alpha-MoSi2 by PBEsol => enthalpy of formation -0.60 eV/atom [measured: formation enthalpy = -131 kJ/mol (298 K, thermochemical tables)]
C18H10F4 (P-1) by r²SCAN+rVV10 => enthalpy of formation -0.25 eV/atom
tetragonal Pd6AlSn (P4/mmm, tetragonal) by r²SCAN => enthalpy of formation -0.54 eV/atom
BaAu2Sn (R-3m) by MS-PBEl => enthalpy of formation -0.63 eV/atom
orthorhombic La2MnScSe5 (Cmc21, orthorhombic) by r²SCAN => enthalpy of formation -1.92 eV/atom
rhombohedral LuZrPSe (R3m, rhombohedral) by PBEsol => enthalpy of formation -1.55 eV/atom
CsCl-type CsAu (Pm-3m, cubic) by r²SCAN => enthalpy of formation -0.36 eV/atom
monoclinic CaLa8S12 (Cc, monoclinic) by r²SCAN => enthalpy of formation -2.47 eV/atom
tetragonal TiRhPtIn (I-4m2, tetragonal) by vdW-DF-cx (remark: doubtful: it includes the strain energy of another functional's geometry) => enthalpy of formation -0.68 eV/atom
monoclinic Ba3Er2Cu2PtO10 (C2/m, monoclinic) by r²SCAN => enthalpy of formation -2.44 eV/atom
orthorhombic LaFeSi2 (Pnma, orthorhombic) by r²SCAN => enthalpy of formation -0.55 eV/atom
triclinic C17H11Cl3N2O3 (P-1, triclinic) by r²SCAN+rVV10 => enthalpy of formation -0.19 eV/atom
rhombohedral LiCrTc2O6 (R3, rhombohedral) by r²SCAN+U => enthalpy of formation -1.98 eV/atom
Sm2Ti2O5S2 (I4/mmm) by PBE => enthalpy of formation -2.89 eV/atom
cubic NaGaCr4S8 (F-43m, cubic) by r²SCAN => enthalpy of formation -1.05 eV/atom
Ta4V2C3 (P3m1) by LDA => enthalpy of formation -0.56 eV/atom
tetragonal Au7Pt (I4/mmm, tetragonal) by PBEsol => enthalpy of formation 0.01 eV/atom
tetragonal ScPdAuAg (I-4m2, tetragonal) by r²SCAN => enthalpy of formation -0.63 eV/atom
monoclinic HgHI (C2, monoclinic) by r²SCAN+rVV10 => enthalpy of formation -0.16 eV/atom
tetragonal HfRh4Zn2Si (P4/mmm, tetragonal) by r²SCAN => enthalpy of formation -0.83 eV/atom
tetragonal Pd2Pt2NiCu3 (P4/mmm, tetragonal), superlattice with 2/2 periodicity by r²SCAN => enthalpy of formation -0.12 eV/atom
La11Se12S4 (P-4) by PBEsol => enthalpy of formation -2.09 eV/atom
monoclinic LiSnSe2 (Cm, monoclinic) by HSE06 => enthalpy of formation -0.78 eV/atom
monoclinic C6H4Cl3NO2S (P21/c, monoclinic) by r²SCAN+rVV10 => enthalpy of formation -0.14 eV/atom